First-principles data

(111) Li6MgTe4 surface in Fd-3m / r2SCAN+rVV10 / semilocal electron affinity χ = E_vac − EC: 1.94 eV / depth of the valence band maximum below the vacuum level in semilocal DFT: 4.89 eV
2H-MoS2 in P63/mmc, (0001) surface / r2SCAN+rVV10 / semilocal electron affinity χ = E_vac − EC: 4.47 eV / depth of the valence band maximum below the vacuum level in semilocal DFT: 5.48 eV [lab value: MoS2 (2H monolayer, P63/mmc): surface ionisation energy = 6.02 eV (monolayer, UPS); MoS2 (P63/mmc): surface electron affinity = 4 eV]
(10-1) Li2C2O2N8·4H2O surface in P-1 / r2SCAN+rVV10 / semilocal electron affinity χ = E_vac − EC: 3.08 eV / depth of the valence band maximum below the vacuum level in semilocal DFT: 6.58 eV
(110) chalcopyrite copper gallium diselenide surface in I-42d / r2SCAN+rVV10 / semilocal electron affinity χ = E_vac − EC: 4.49 eV / depth of the valence band maximum below the vacuum level in semilocal DFT: 5.08 eV [lab value: CuGaSe2 (I-42d): surface electron affinity = 4 eV]
(110) MgAs2 surface in I4122 / r2SCAN+rVV10 / semilocal electron affinity χ = E_vac − EC: 3.48 eV / depth of the valence band maximum below the vacuum level in semilocal DFT: 4.62 eV
(0001) 4H-tin disulfide surface / r2SCAN+rVV10 / semilocal electron affinity χ = E_vac − EC: 5.45 eV / depth of the valence band maximum below the vacuum level in semilocal DFT: 6.87 eV [lab value: SnS2 (P-3m1): surface electron affinity = 4.16 eV (single crystal, 300 K, slight surface contamination, possible band bending, XPS and IPES), surface ionisation energy = 6.44 eV (single crystal, 300 K, slight surface contamination, possible band bending, XPS)]